{"compound": "Cu1 Sc1 Si1", "space_group": "P63/mmc, no. 194", "system": "-0.8% biaxial strain parallel to (0001)", "method": "DFT-PBEsol", "remark": "without LO-TO splitting", "maximum zone-center phonon frequency (no LO-TO splitting) [1/cm]": 378}
{"compound": "Cd3 Mg1 S3 Se1", "space_group": "P4/mmm, no. 123", "method": "PET-MAD-S 1.6 (machine-learned potential)", "remark": "without LO-TO splitting", "maximum zone-center phonon frequency (no LO-TO splitting) [1/cm]": 258}
{"compound": "MgCdSeS", "space_group": "R3m", "method": "r²SCAN+rVV10", "remark": "without LO-TO splitting", "maximum zone-center phonon frequency (no LO-TO splitting) [1/cm]": 313}
{"compound": "B6 Ba7 O18 Pd1", "space_group": "R-3, no. 148", "method": "DFT-r2SCAN", "remark": "without LO-TO splitting", "maximum zone-center phonon frequency (no LO-TO splitting) [1/cm]": 1323}
{"compound": "PdSnS4", "space_group": "C2/m", "method": "rev-vdW-DF2", "remark": "without LO-TO splitting", "maximum zone-center phonon frequency (no LO-TO splitting) [1/cm]": 331}
{"compound": "Al4 Bi3 In3 P4", "space_group": "R3m, no. 160", "method": "MACE-MPA-0 (machine-learned potential)", "remark": "without LO-TO splitting", "maximum zone-center phonon frequency (no LO-TO splitting) [1/cm]": 444}
{"compound": "H4GeNCl3", "space_group": "R3", "system": "at 2 GPa", "method": "rVV10", "remark": "without LO-TO splitting", "maximum zone-center phonon frequency (no LO-TO splitting) [1/cm]": 3270}
{"compound": "ZnSiBi2", "space_group": "I-42d", "method": "PET-OMat-S (machine-learned potential)", "remark": "without LO-TO splitting", "maximum zone-center phonon frequency (no LO-TO splitting) [1/cm]": 287}
{"compound": "F4 Sb1 Tl1", "space_group": "C2, no. 5", "system": "(001)-plane biaxial strain: +2%, cell clamped out of plane", "method": "MACE-MPA-0 (machine-learned potential)", "remark": "without LO-TO splitting", "maximum zone-center phonon frequency (no LO-TO splitting) [1/cm]": 496}
{"compound": "F6 Ga1 Ge1 Tl1", "space_group": "P3, no. 143", "system": "in the TlSnGaF6 lattice", "method": "DFT-PBEsol", "remark": "without LO-TO splitting", "maximum zone-center phonon frequency (no LO-TO splitting) [1/cm]": 520}
{"compound": "LaCu2Al3", "space_group": "P6/mmm", "method": "DFT-HSE06", "remark": "without LO-TO splitting", "maximum zone-center phonon frequency (no LO-TO splitting) [1/cm]": 401}
{"compound": "Ga2 Mg1 Se4", "space_group": "P-42m, no. 111", "method": "DFT-r2SCAN", "remark": "without LO-TO splitting", "maximum zone-center phonon frequency (no LO-TO splitting) [1/cm]": 298}
{"compound": "B2 Sn1 Te4", "space_group": "I422, no. 97", "method": "PET-OMat-S (machine-learned potential)", "remark": "without LO-TO splitting", "maximum zone-center phonon frequency (no LO-TO splitting) [1/cm]": 627}
{"compound": "In1 Mg1 Pt1 Rh1", "space_group": "F-43m, no. 216", "method": "DFT-r2SCAN", "remark": "without LO-TO splitting", "maximum zone-center phonon frequency (no LO-TO splitting) [1/cm]": 274}
{"compound": "Ga6PAs5", "space_group": "C2", "method": "DFT-PBEsol", "remark": "without LO-TO splitting", "maximum zone-center phonon frequency (no LO-TO splitting) [1/cm]": 346}
{"compound": "Hf3Sn", "space_group": "P63/mmc", "method": "CHGNet 0.3.0 (machine-learned potential)", "remark": "without LO-TO splitting", "maximum zone-center phonon frequency (no LO-TO splitting) [1/cm]": 110}
{"compound": "K1 Li1 Rb1 Sb1", "space_group": "F-43m, no. 216", "method": "PET-OMat-S+D3(BJ) (machine-learned potential)", "remark": "without LO-TO splitting", "maximum zone-center phonon frequency (no LO-TO splitting) [1/cm]": 140}
{"compound": "CuAlTe2", "space_group": "I-42d", "system": "-1.5% biaxial strain in the (100) plane", "method": "DFT-HSE06", "remark": "without LO-TO splitting", "maximum zone-center phonon frequency (no LO-TO splitting) [1/cm]": 327}
{"compound": "Cl1 Cu1 O2 Sr2", "space_group": "R-3m, no. 166", "method": "PET-MAD-S 1.6+D3(BJ) (machine-learned potential)", "remark": "without LO-TO splitting", "maximum zone-center phonon frequency (no LO-TO splitting) [1/cm]": 649}
{"compound": "InPbSb", "space_group": "R3m", "method": "PET-OMAD-S (machine-learned potential)", "remark": "without LO-TO splitting", "maximum zone-center phonon frequency (no LO-TO splitting) [1/cm]": 120}
{"compound": "As1 B4 P1 Sb2", "space_group": "Pmm2, no. 25", "method": "PET-OMat-S (machine-learned potential)", "remark": "without LO-TO splitting", "maximum zone-center phonon frequency (no LO-TO splitting) [1/cm]": 680}
{"compound": "orthorhombic Sb2Se3", "system": "+2% uniaxial deformation along [001]", "measured": "unstrained Sb2Se3 (orthorhombic Pbnm, Pnma): highest zone-centre phonon 213.3 cm⁻¹ (single crystal, Raman spectroscopy)", "method": "rVV10", "remark": "without LO-TO splitting", "maximum zone-center phonon frequency (no LO-TO splitting) [1/cm]": 207}
{"compound": "Cs2 H1 K1 O8 Te2", "space_group": "C2/m, no. 12", "method": "DFT-PBEsol", "remark": "without LO-TO splitting", "maximum zone-center phonon frequency (no LO-TO splitting) [1/cm]": 1495}
{"compound": "Si2 Y1", "space_group": "I4/mmm, no. 139", "method": "DFT (LDA)", "remark": "without LO-TO splitting", "maximum zone-center phonon frequency (no LO-TO splitting) [1/cm]": 498}